First-principles data

RbLi₂InBr₅Cl (space group P1) by DFT (r2SCAN) => volume 32.1 Å³/atom
Fe₃AuO (space group Cmcm) by DFT (r2SCAN) => formation energy -0.34 eV/atom
K₂CoPt₂S₄ (space group C2/m) by DFT (r2SCAN) => mean spins with what they induce (Co) 1 μB
Cu₂ZnGeS₂Se₂ (space group Fmm2) by TASK => calculated widest gap near the Fermi level 0.814 eV, calculated gap between filled and empty levels 0.814 eV [experiment: Cu2ZnGeS2Se2 (alloy, I-4): band gap 1.69 eV (film, external quantum efficiency edge)]
Sn₅Ge₁₀Pb (space group P3m1), -2% biaxial strain in the (0001) plane by optB88-vdW => density of states within about 0.4 eV of the Fermi level 0.132 states/eV per atom
RbMgNpBr₆ (space group P3̄1c) by r2SCAN+rVV10 => nearest neighbours (Mg–Br) 2.68 Å, nearest neighbours (Np–Br) 2.90 Å, nearest neighbours (Rb–Br) 3.36 Å
La₁₁AgTa₄O₂₈ (space group P2/m) by r2SCANh => volume 14.7 Å³/atom
ScVO₄ (101)/HgCdTe₂ (100) [zincblende (110)] interface by r2SCAN+rVV10 => work of separation 0.341 J/m², shortest distance across 2.45 Å, interface dipole -0.453 eV